Computed values

With r2SCAN+U, we obtain for CsFeF3 (C2/c, #15) an energy separation to the next valence band of the same spin of 0.00 eV and an energy spacing ΔE between the α- and β-spin valence-band tops of 0.19 eV.
With r2SCAN+rVV10, we obtain for Si-N-O glass (43 at.% N and 10 at.% O, balance Si, density 2.589 g/cm³) (remark: a learned potential made the glass) a cv (harmonic, 100 K) of 0.190 kJ/(kg K), a cv (harmonic, 150 K) of 0.349 kJ/(kg K), a cv (harmonic, 200 K) of 0.491 kJ/(kg K), a cv (harmonic, 250 K) of 0.613 kJ/(kg K), a cv (harmonic, 300 K) of 0.714 kJ/(kg K) and a cv (harmonic, 400 K) of 0.860 kJ/(kg K).
Calculations on the β-Al1.5In0.5O3/β-Al1.5In0.25Ga0.25O3 heterojunction (substrate: β-Ga2O3(010)) with a dielectric-dependent hybrid+SOC (remark: this method failed a lab check: barrier for holes) yield a ΔEv (β-Al1.5In0.5O3 relative to β-Al1.5In0.25Ga0.25O3) of -0.057 eV.
With r2SCAN+rVV10, we obtain for InSb3S6(001) (P21/m, #11) (S termination above Sb and S) a calculated forbidden gap width at the crystal surface of 1.30 eV.
Calculations on CsKPbBr4 (I4mm) with r2SCAN+rVV10 yield a mean atomic volume of 42.0 Å³/atom.
With DFT-r2SCAN, we obtain for Ba3MgAu (C2/m, #12) a mean atomic volume of 45.0 Å³/atom.
With DFT-r2SCAN, we obtain for ScRhGe (Ima2) an intraband plasma frequency of 3.09 eV, a r.m.s. Fermi speed of 3.72 ×10⁵ m/s, a ρλ of 20.7 ×10⁻¹⁶ Ω m², a minimum plasma frequency of 1.00 eV, a largest principal plasma frequency of 5.09 eV and an electrical resistivity times electron mean free path (ρ·λ) for transport along the best axis of 7.98 ×10⁻¹⁶ Ω m².
With r2SCAN+SOC, we obtain for hole-type charge carriers in Zr(PO4)F (C2/c, #15) (remark: The holes are so heavy that they may hop rather than move in bands, which the calculation assumes) a Seebeck coefficient S at T = 600 K and doping concentration 1e+18 cm⁻³ of 838 μV K⁻¹, a Seebeck coefficient S at T = 600 K and doping concentration 1e+19 cm⁻³ of 640 μV K⁻¹, a Seebeck coefficient S at T = 600 K and doping concentration 1e+20 cm⁻³ of 441 μV K⁻¹ and a Seebeck coefficient S at T = 600 K and doping concentration 1e+21 cm⁻³ of 242 μV K⁻¹.
With DFT-r2SCAN, we obtain for MgIn6Sn (P4/mmm, #123) a CIELAB lightness of 96, a colour parameter a* of 0.00, a CIELAB b* of 0.00 and a CIE 1976 a,b chroma of 0.00.
With optB86b-vdW, we obtain for ZrP2Se6 (R3) an interlayer slip barrier per unit area of 1.65 meV/Å² and a barrier height for layer gliding (at the higher-barrier gap where there are two) of 1.65 meV/Å².
Calculations on AsSeS (C2/m, #12) with r2SCAN+rVV10 yield a Vzz(S) of 19.3 ×10²¹ V/m², a sulfur electric field gradient (EFG) asymmetry parameter of 0.36, a S NQCC (absolute value) of 32.4 MHz and a highest nuclear quadrupole resonance frequency of sulfur of 16.5 MHz.
With RPA@r2SCAN, we obtain for LiRh2In (Fm-3m) an enthalpy of formation of -0.30 eV/atom.
Calculations on C10H14N4O4S (Fdd2, #43) with DFT-HSE06 yield a calculated band-gap energy of 4.08 eV.
With r2SCAN+U, we obtain for GdNi(SO4)(OH)3 (Pnma) a mean atomic volume of 10.2 Å³/atom. In experiments on GdNi(SO4)(OH)3 (Pnma), the volume is 10.25 Å³/atom (223 K, diffraction).
With DFT-PBEsol, we obtain for In3TiRh4 (P4/mmm, #123) a softest optical mode frequency at q = 0 (negative if unstable) of 104.1 cm^-1.
Calculations on hole-type charge carriers in LaSnSbO6 (P312, #149) with r2SCAN+SOC yield a Seebeck coefficient S at room temperature and doping concentration 1e+18 cm⁻³ of 794 μV K⁻¹, a Seebeck coefficient S at room temperature and doping concentration 1e+19 cm⁻³ of 595 μV K⁻¹, a Seebeck coefficient S at room temperature and doping concentration 1e+20 cm⁻³ of 397 μV K⁻¹ and a Seebeck coefficient S at room temperature and doping concentration 1e+21 cm⁻³ of 198 μV K⁻¹.
Calculations on the oxygen vacancy (VO) in beta-TaON (P21/c, #14) with r2SCAN with HSE06 band edges (remark: further charges may be stable) yield a ZPL (h⁺ capture at q = +1) of 2.23 eV, a Franck–Condon shift for hole capture at charge +1 of 0.66 eV, a mean phonon energy Eph for capture of a hole by the +1 charge state of 49 meV, a lower-bound Huang-Rhys factor for capture of a hole by the defect with charge +1 of 13.3, a classical activation energy for non-radiative capture of a hole by the defect with charge +1 of 0.94 eV and a luminescence band maximum for radiative capture of a hole by the defect with charge +1 of 1.57 eV.
Calculations on the single-layer BiOI/Ru(10-10) interface with r2SCAN+rVV10 with HSE06 band edges (remark: this method failed a lab check: a barrier's change between two contacts, against spectra) yield an EF − Ev at the interface of 2.48 eV.
With DFT-HSE06, we obtain for RbCuNb3Cl9 (P-1, #2) a calculated band-gap energy of 1.57 eV.
Calculations on Dy4Te3S4 (C2/m, #12) with r2SCAN+rVV10 shifted to the HSE06 gap yield a n (E ∥ b, λ = 589 nm) of 2.85, a n (λ = 589 nm, E at 50° to a) of 2.99 and a principal refractive index at 589 nm (axis inclined 37° to c) of 4.26.
Calculations on LiZnInF6 (P42nm, #102) with DFT-r2SCAN yield a VB1–VB2 splitting of 0.00 eV.
With DFT-HSE06, we obtain for Pt2Te (P63/mmc, #194) a calculated SOC-corrected band gap of 0.00 eV.
Calculations on VTe2 (C2/m, #12) with r2SCAN+rVV10 yield a V 3d orbital occupancy per atom of 3.9, an occupied V 3d band centre relative to EF of -1.74 eV, a Te 5s orbital occupancy per atom of 1.9, an occupied Te 5s band centre relative to EF of -11.15 eV, a Te 5p orbital occupancy per atom of 4.3 and an occupied Te 5p band centre relative to EF of -2.80 eV.
With DFT-PBEsol, we obtain for NaPbTlBr6 (P312) an enthalpy of formation of -0.97 eV/atom.